{"formula": "Eu2CN2Cl2", "sg": "C2/m", "xc": "r2SCAN", "largest atomic spin magnetic moment [Bohr magnetons]": 6.585}
{"formula": "intermetallic Mg8NiAu2", "sg": "C2/m", "xc": "r2SCAN", "theoretical Eg [eV]": 0.00}
{"formula": "Mo2BC", "sg": "Amm2", "xc": "HSE06", "softest optical mode frequency at q = 0 (negative if unstable) [cm⁻¹]": 211.8}
{"formula": "Tl3AsS3", "sg": "R3m", "xc": "r²SCAN and r²SCAN+rVV10", "ε∞": 8.96, "ε_ionic": 13.4, "refractive index n": 2.99, "optical birefringence": 0.206, "below-bandgap Fresnel reflectance": 0.249, "electronic contribution to the polarizability [Å³ per formula unit]": 32.0}
{"formula": "NaCl-type BaS", "case": "strontium atom occupying a barium lattice site (Sr_Ba), under the most favorable growth conditions for the defect", "xc": "r²SCAN+rVV10 with HSE06 band edges", "E_form (EF at midgap) [eV]": 0.04}
{"formula": "intermetallic Sc3IrCu2", "sg": "P-3m1", "xc": "r2SCAN", "density of states at the Fermi energy including spin-orbit interaction [per eV per atom]": 0.58, "atomisation energy per atom including spin-orbit effects [eV/atom]": 4.95}
{"formula": "bismuth iron platinum oxide BiFePtO6", "sg": "P-31c", "case": "temp. 600 K", "xc": "r²SCAN+U", "phonon frequency below which 50% of the heat is carried for a grain size of 100 nm [cm⁻¹]": 75, "phonon frequency below which 90% of the heat is carried for a grain size of 100 nm [cm⁻¹]": 154}
{"formula": "magnesium vanadium oxide MgV3O8", "sg": "C2/c", "xc": "r²SCAN+U", "Vzz(Mg) [×10²¹ V/m²]": 1.79, "asymmetry parameter of the electric field gradient at Mg": 0.67, "magnitude of the Mg quadrupole coupling constant [MHz]": 8.63, "frequency of the uppermost Mg NQR line [MHz]": 2.41}
{"formula": "BaCoFeCmO6", "sg": "Cm", "xc": "r²SCAN+U", "closest Co–O contact distance [Å]": 1.91, "closest Fe–O contact distance [Å]": 1.91, "nearest-neighbour distance d(Cm–O) [Å]": 2.54, "closest Ba–O contact distance [Å]": 2.75}
{"formula": "La10Si8O3", "sg": "P6/mmm", "xc": "r2SCAN", "density [g/cm3]": 5.65, "formation energy ΔEcp relative to the most competing phases [meV per atom]": 8, "cohesive energy of the solid [eV/atom]": 5.54, "D(EF) [per eV per atom]": 0.50}
{"formula": "tungsten oxide WO2", "sg": "P21", "xc": "r²SCAN, harmonic", "lowest zone-centre optical mode frequency calculated with r2SCAN (negative if imaginary) [cm⁻¹]": 129, "max. phonon frequency at q = 0 (r2SCAN, without NAC) [cm⁻¹]": 826, "min. cell-doubling phonon freq. (r2SCAN, imaginary as negative) [cm⁻¹]": 78, "most negative vibrational frequency with the r2SCAN meta-GGA (0 if all frequencies are real) [cm⁻¹]": 0, "highest lattice vibrational frequency from the r2SCAN meta-GGA [cm⁻¹]": 849, "average phonon frequency ⟨ω⟩ calculated with r2SCAN [cm⁻¹]": 408}
{"formula": "Sr4Tl2N", "sg": "I41/amd", "xc": "r2SCAN", "plasma frequency ωp [eV]": 2.23, "Fermi velocity vF (rms) [×10⁵ m/s]": 3.44, "figure of merit ρ0λ [×10⁻¹⁶ Ω m²]": 37.8, "minimum plasma energy ħω_p [eV]": 1.03, "max. plasma freq. [eV]": 2.64, "resistivity × MFP along the best axis [×10⁻¹⁶ Ω m²]": 26.9}
{"formula": "xenotime-type ScPO4", "case": "uniaxial strain ε = +1.6% along [100]", "observed": "unstrained ScPO4 (I41/amd): optical gap 7.0 eV (single crystal, excitonic)", "xc": "HSE06", "theoretical Eg [eV]": 6.65}
{"formula": "intermetallic HfCr4Al3", "sg": "P4/mmm", "case": "lattice fixed to that of TaCr4Al3", "xc": "PBEsol", "remark": "doubtful", "E_MCA (positive: easy axis, negative: easy plane) [meV per atom]": 0.144, "magnetocrystalline anisotropy energy density (positive for an easy axis) [MJ/m³]": 1.669}
{"formula": "intermetallic Li2PtIn", "sg": "F-43m", "xc": "r2SCAN", "modulus of rigidity [GPa]": 24.2, "Young's modulus of elasticity [GPa]": 66.0, "Poisson ratio": 0.36, "density [g/cm3]": 8.49, "bulk modulus [GPa]": 80.7, "elastic anisotropy index Aᵁ": 4.4}
{"formula": "hafnium tantalum vanadium carbide Hf5TaVC3", "sg": "P3m1", "xc": "r2SCAN", "density [g/cm3]": 11.99, "mean distance to the closest neighbouring atom [Å]": 2.336, "lattice parameter a [Å]": 3.210, "c-axis length [Å]": 18.00, "⟨d⟩ from the V site to its 6 NNs [Å]": 2.908}
{"formula": "wurtzite AlSb", "observed": "AlSb (phase not stated): band gap 1.6 eV (indirect, conduction minimum near X)", "xc": "PBEsol", "theoretical Eg [eV]": 0.96}
{"formula": "barium gallium silicide Ba5Ga5Si", "sg": "P-6m2", "xc": "r2SCAN", "density of states at the Fermi level [per eV per atom]": 0.44}
{"formula": "silver copper palladium fluoride AgCuPdF6", "sg": "P42nm", "xc": "r2SCAN", "root-mean-square displacement of Ag along one axis at 0 K [Å]": 0.043, "root-mean-square displacement of Cu along one axis at 0 K [Å]": 0.040, "root-mean-square displacement of Pd along one axis at 0 K [Å]": 0.037, "root-mean-square displacement of F along one axis at 0 K [Å]": 0.069}
{"formula": "intermetallic CaYAu5Ga2", "sg": "P4/mmm", "xc": "r2SCAN", "nearest-neighbour spacing d(Ga–Ga) [Å]": 2.41, "closest Au–Ga contact distance [Å]": 2.54, "nearest-neighbour spacing d(Au–Au) [Å]": 3.03, "closest Ca–Au contact distance [Å]": 3.03, "closest Y–Au contact distance [Å]": 3.29}
{"formula": "β-As2Te3", "sg": "R-3m", "observed": "As2Te3 (C2/m): band gap 1.0 eV (298 K); As2Te3 (monoclinic, C2/m): density 6 g/cm³ (single crystal, 293 K)", "xc": "HSE06+D3", "theoretical minimum vertical gap between the valence and conduction bands [eV]": 0.28, "density [g/cm3]": 6.82, "formation energy ΔEcp relative to the most competing phases [meV per atom]": 10}
{"formula": "GeVSe3", "sg": "P21/m", "xc": "r²SCAN+rVV10", "4s orbital population per Ge atom (occupied states)": 1.6, "occupied Ge 4s band center relative to the Fermi level [eV]": -7.91, "4p orbital population per Ge atom (occupied states)": 2.1, "3d orbital population per V atom (occupied states)": 3.7, "occupied V 3d band center relative to the Fermi level [eV]": -1.68, "4p orbital population per Se atom (occupied states)": 4.4}
{"formula": "thortveitite (Sc2Si2O7)", "sg": "C2/m", "observed": "volume 11.47 Å³/atom (diffraction)", "xc": "r2SCAN", "volume [A^3/atom]": 11.5}
{"formula": "francium mercury hydride Fr2HgH4", "sg": "Pnma", "xc": "r2SCAN", "energy above the convex hull [meV per atom]": 0.0, "density [g/cm3]": 6.20, "formation energy with SOC [eV/atom]": -0.190}
{"formula": "U3F12·H2O", "sg": "Cm", "xc": "r²SCAN+U", "elastic modulus c46 [GPa]": 8.2}
{"formula": "intermetallic Cu4Au5Al", "sg": "P4/mmm", "xc": "r2SCAN", "Vzz(Al) [×10²¹ V/m²]": -0.55, "asymmetry parameter of the electric field gradient at Al": 0.00, "magnitude of the Al quadrupole coupling constant [MHz]": 1.94, "frequency of the uppermost Al NQR line [MHz]": 0.582}
{"formula": "Ta6Te3S", "sg": "Amm2", "case": "-1% uniaxial strain along [010]", "xc": "r²SCAN+D3(BJ)", "remark": "without LO-TO splitting", "highest Γ-point phonon frequency [cm⁻¹]": 304}
{"formula": "ScIn2Se4", "sg": "R-3m", "xc": "r²SCAN+rVV10", "E_exf per unit area [meV/Å^2]": 18.9, "exfoliation energy per atom [meV per atom]": 38, "Fermi-level DOS of the isolated layer [per eV per atom]": 0.54, "monolayer WF [eV]": 3.93, "single-layer thickness (outermost atoms, center to center) [Å]": 10.56}
{"formula": "terbium palladium germanide TbPd5Ge", "sg": "P4/mmm", "xc": "r2SCAN", "remark": "4f moments left out", "net magnetization [μ_B/atom]": 0.00}
{"formula": "Tl2AgNpBr8", "sg": "P2/m", "xc": "r²SCAN+rVV10", "volume [A^3/atom]": 33.8}
{"formula": "Bi2Ge2S5", "sg": "P-3m1", "case": "sulfur vacancy (V_S), Wyckoff 1a (0, 0, 0), at the chemical potential limit that most favors the defect", "xc": "r²SCAN+rVV10 with HSE06 band edges", "remark": "further charges may be stable; By its imaginary polar vibration the perfect crystal would distort at 0 K, and these numbers are for the undistorted form", "E_form (EF at midgap) [eV]": -0.58}
{"formula": "intermetallic HgTl", "sg": "Pm-3m", "xc": "r2SCAN", "density of states at the Fermi level [per eV per atom]": 0.53}